Calculated properties

We ran DFT-r2SCAN on La3YAl2 in Pmc21 and found that its hyperbolic window width is 0.00 eV and its interband ε2 averaged over 800–2500 nm is 41.
We ran r2SCAN+rVV10 on CsAgBe2Cl6 in C2/c and found that its average QTAIM atomic volume of Cs is 39.3 Å^3, its average QTAIM atomic volume of Ag is 20.3 Å^3, its average QTAIM atomic volume of Be is 2.0 Å^3 and its average QTAIM atomic volume of Cl is 33.6 Å^3.
When Au3GeBi in Imma is calculated with DFT-r2SCAN, the electron occupation of the 6s subshell per bismuth atom is 1.9, the band center ε_6s − EF of occupied Bi states is -11.03 eV, the electron occupation of the 6p subshell per bismuth atom is 3.0 and the band center ε_6p − EF of occupied Bi states is -3.33 eV.
We ran r2SCAN+rVV10 on BaMnSrTe3 in Cmcm and found that its density of states effective mass for electrons is 0.54 m₀, its effective conduction band density of states (300 K) is 9.9e+18 per cm³, its energy offset of the next same-spin conduction band is 0.30 eV, its hole effective mass is 2.7 m₀, its hole DOS effective mass is 3.4 m₀ and its VB effective density of states at 300 K is 1.6e+20 per cm³.
When Al2SiO5 in Pnnm is calculated with DFT-HSE06, the V/N is 11 Å³/atom. When Al2SiO5 (Pnnm) is measured, the volume is 10.70 Å³/atom (298 K, diffraction).
When Co4PtTi5 in P4/mmm is calculated with SevenNet-l3i5 (machine-learned potential), the bulk modulus B0 is 155 GPa.
When the In0.4375Ga0.5625Sb/In0.0625Al0.9375Sb heterojunction, pseudomorphic on In0.3125Al0.6875Sb(001) is calculated with HSE06 + spin-orbit coupling, the band offset CBM(In0.0625Al0.9375Sb) − CBM(In0.4375Ga0.5625Sb) is 0.714 eV, the band offset VBM(In0.4375Ga0.5625Sb) − VBM(In0.0625Al0.9375Sb) is 0.388 eV, the calculated band gap of In0.4375Ga0.5625Sb is 0.244 eV and the calculated band gap of In0.0625Al0.9375Sb is 1.346 eV.
When NaCa2Al2(PO4)2(OH)F4·2H2O in P2_1/m (at 600 K) is calculated with DFT-r2SCAN, the median free path of the heat carriers is 6.6 nm, the median group speed of heat-conducting phonon modes is 3.3 km s⁻¹ and the median phonon scattering time for heat-carrying modes is 2.1 ps.